DFT results

compound, space group, method, volume [Å³ per atom], observed
orthorhombic Sr6Ti3MoO14, "Pmm2, no. 25", r2SCAN+U, 13.1, -
cubic ScNi4Ga, "F-43m, no. 216", HISS, 12.4, -
trigonal tungsten diselenide, "P31m, no. 157", r2SCAN+rVV10, 21.5, WSe2 (P63/mmc): volume = 20.15 Å³/atom (diffraction)
SrIrGa3, Cmcm, r²SCAN, 20.0, -